Simulation summary

1. Au5In2Bi2 (P-3m1): MS-B86bl calculated band gap 0.00 eV
2. BaHfS3 (P63/mmc), (10-11) surface: DFT (r2SCAN) surface energy 0.62 J/m2
3. Ta$_2$Te$_3$ (P6$_3$/mmc, #194): r²SCAN+rVV10 volume 24.7 Å³/atom [experiment: Ta2Te3 (C2/m): volume 25.83 Å³/atom (diffraction)]
4. WSnS$_4$ (Cm, #8): optB88-vdW (remark: doubtful: it includes the strain energy of another functional's geometry) formation energy -0.46 eV/atom
5. CaC$_4$O$_4$ (calcium squarate) (I4$_1$/amd, #141): DFT (r2SCAN) energy above hull 352 meV/atom, cohesive energy 6.11 eV/atom, density 2.08 g/cm³
6. Rb$_3$PmEr$_2$S$_6$ (C2/m, #12): r²SCAN+rVV10 electron density of states mass 1.3 m_e, effective density of conduction states at 300 K 3.8e+19 per cm³, distance to the next conduction band 0.47 eV, hole mass 0.91 m_e, hole density of states mass 1.7 m_e, effective density of valence states at 300 K 5.8e+19 per cm³
7. TlHgNpBr$_6$ (P312, #149): r²SCAN+rVV10 formation energy -1.14 eV/atom
8. AgS$_2$O$_6$F$_2$ (silver(II) fluorosulfate) (P2$_1$/c, #14): DFT (r2SCAN) bulk over shear modulus 2.90, longitudinal sound speed 2.89 km/s, transverse sound speed 1.40 km/s, mean sound speed 1.58 km/s, Debye temperature 191 K, minimum lattice thermal conductivity 0.52 W/(m K)
9. Co$_2$(TeO$_3$)F$_2$ (Pnma, #62): r²SCAN+U shifted to the HSE06 gap refractive index at long wavelengths 1.90, electronic permittivity 3.61, refractive index at 589 nm 1.94, birefringence at long wavelengths 0.094, birefringence at 589 nm 0.105, Abbe number 30
10. (0001)-oriented Ni3Sn-type UPt$_3$ surface, 9.9 Å thick: DFT (LDA) calculated band gap 0.00 eV [experiment: bulk UPt3 (P63/mmc): band gap 0 eV (a metal, no gap)]
11. Mg$_5$CdS$_6$ (C2/m, #12), T = 600 K: DFT (r2SCAN) lattice thermal conductivity 2.4 W/(m K), isotopically pure lattice thermal conductivity 2.4 W/(m K), lattice thermal conductivity in 100 nm grains 1.9 W/(m K), lattice thermal diffusivity 1.1 mm²/s, isochoric heat capacity 2.23 MJ/(m³ K), heat capacity weighted anharmonic linewidth percent of frequency 6.1
12. Zr2NbZn (P4/mmm): DFT (r2SCAN) elastic constant (C11) 140 GPa, elastic constant (C12) 123 GPa, elastic constant (C13) 88.7 GPa, elastic constant (C33) 127 GPa, elastic constant (C44) 56.4 GPa, elastic constant (C66) 50.9 GPa